Simulation summary

With r2SCAN, we obtain for monoclinic Na3B5O9 in C2, monoclinic a density of 2.31 g/cm³, an energy above competing phases of 54 meV/atom and a cohesive energy of 5.97 eV/atom.
Calculations on Mg3SSeTe in Imm2 with r2SCAN yield a theoretical widest gap near the Fermi level of 2.524 eV and a theoretical gap between filled and empty levels of 2.524 eV.
With HSE06, we obtain for tetragonal ZnIn2SnN4 in P-42m, tetragonal a theoretical band gap of 0.78 eV.
With PBEsol, we obtain for tetragonal TiAgCuAl in P4mm, tetragonal a formation energy of -0.17 eV/atom.
With PBE, we obtain for SiGe in P-3m1 a volume of 22.0 Å³/atom.
With r2SCAN, we obtain for ThCuAl in P-62m a density of 8.68 g/cm³, a cohesive energy of 4.84 eV/atom and a states at Fermi level of 0.736 per eV per atom.
With HSEsol, we obtain for monoclinic BaAgSe2 in C2/m, monoclinic a theoretical least direct gap of 1.53 eV, a density of 6.03 g/cm³ and an energy above competing phases of 69 meV/atom.
With HSE06, we obtain for Ba2CdSe3 in Pnma a theoretical least direct gap of 2.54 eV.
With optB86b-vdW, we obtain for orthorhombic SiHClF2 in Cmc2_1, orthorhombic a volume of 18.4 Å³/atom.
Calculations on tetragonal AlBP2 in P-4m2, tetragonal (using the GaBP2 cell parameters) with PBEsol yield a mean distance to the nearest neighbour of 2.100 Å and a mean distance from the Al site to its 4 nearest neighbours of 2.298 Å.
Calculations on monoclinic SiICl in C2/m, monoclinic with r2SCAN+rVV10 yield a theoretical band gap of 1.45 eV.
With r2SCAN, we obtain for Y7ScO12 in I212121 a density of 4.91 g/cm³, an energy above competing phases of 16 meV/atom and a cohesive energy of 7.20 eV/atom.
Calculations on antifluorite Mg2Sn (at 3 gigapascals) with PBEsol yield a volume of 24.1 Å³/atom. Experimentally, Mg2Sn (Fm-3m) at ambient pressure has a volume of 25.80 Å³/atom (diffraction).
Calculations on CrSi2 in P6422 (+1.2% uniaxial strain along [0001]) with r2SCAN yield a lowest optical phonon at the zone centre (negative if imaginary) of 208.9 cm⁻¹.
With r2SCAN, we obtain for orthorhombic MgMnN2 in Pnma, orthorhombic a density of 4.14 g/cm³ and a cohesive energy of 4.27 eV/atom.
Calculations on tetragonal BaSr2Ti2O7 in I4/mmm, tetragonal with r2SCAN yield a density of 5.41 g/cm³, an energy above competing phases of 3 meV/atom and a cohesive energy of 6.28 eV/atom.